Computed values

Hg₃Li₂O₃ (Cm, monoclinic) by DFT (r2SCAN) → D_calc 8.33 g cm⁻³, ΔE vs. competing phases 38 meV per atom, E_coh 2.62 eV/atom
TaIrCo2 (P4/mmm) by DFT-PBEsol → K0 298 GPa
Zn₂Ho (Imma, orthorhombic) by DFT (r2SCAN) (remark: 4f moments left out) → magnetization M 0.00 μB/atom
Pt₂PdFe₃ (Cmmm, orthorhombic) by r²SCAN+rVV10 → D_calc 13.45 g cm⁻³, ΔE vs. competing phases 3 meV per atom, E_coh 5.51 eV/atom, density of states at the Fermi level 0.61 per eV per atom
BiRaO₂Br (C2/m, monoclinic) by DD-r²SCANH with spin-orbit coupling → Eg^dir − Eg (DD-r2SCANH) 0.15 eV
CaBeB2C (Pnma) by DFT (r2SCAN) → D_calc 2.75 g cm⁻³, ΔE vs. competing phases 23 meV per atom, E_coh 5.52 eV/atom
VO (C2/m, monoclinic) by r²SCAN+U → atomic volume 10.0 A^3/atom [lab value: VO (Fm-3m): volume 8.74 Å³/atom (diffraction)]
AuKS₂ (P4/mbm, tetragonal) by G0W0@r²SCAN, before the exciton → theoretical G0W0 band gap without excitonic effects 2.32 eV
rorisite (CaFCl) (P4/nmm), -1.5% biaxial strain in the (001) plane by DFT-PBEsol → softest optical mode frequency at q = 0 (negative if unstable) 145.9 1/cm, isotropic average of the lattice thermal conductivity tensor at 300 K 4.168 W/(m K), phonon thermal conductivity perpendicular to the c-axis at 300 K 5.127 W/(m K), lattice thermal conductivity parallel to c (300 K) 2.251 W/(m K), isotropic average of the lattice thermal conductivity tensor at 300 K in the absence of isotopic disorder 4.225 W/(m K)
LiTi2Al (Fm-3m) by DFT (r2SCAN) → D_calc 3.30 g cm⁻³, ΔE vs. competing phases 197 meV per atom, E_coh 3.69 eV/atom, density of states at the Fermi level 0.38 per eV per atom
Al₄NiScSi₂ (R3̄m, rhombohedral) by DFT (r2SCAN) → D_calc 3.24 g cm⁻³, E_coh 4.48 eV/atom, density of states at the Fermi level 0.21 per eV per atom
ordered Zr₀.₂₅Ti₀.₂₅Hf₀.₅N (I4̄m2, tetragonal) by DFT-PBEsol (remark: without LO-TO splitting) → top zone-centre optical mode 559 1/cm
TaTlS₃ (Pnma, orthorhombic) by r²SCAN+rVV10 → D_calc 6.96 g cm⁻³, ΔE vs. competing phases -36 meV per atom, E_coh 4.94 eV/atom
ordered Si₀.₅Sn₀.₅ (P3m1, trigonal) by DFT-PBEsol → D_calc 4.534 g cm⁻³, avg. NN distance rNN 2.512 Å, cell length a 4.240 Å, cell parameter along the c axis 10.36 Å, average distance from the Sn site to its 4 nearest neighbors 2.634 Å
antifluorite Li₂Te (Fm3̄m, cubic) by DFT-PBEsol → harmonic average of the effective mass of holes over crystal directions 0.448 m_0, G_Hill 18.81 GPa, Young's modulus E in the Hill approximation 45.87 GPa, elastic stiffness c11 48.13 GPa, elastic stiffness c12 16.77 GPa
ZnBeSeTe (P3m1, trigonal) by DFT-PBE → electron effective mass 0.16 m_0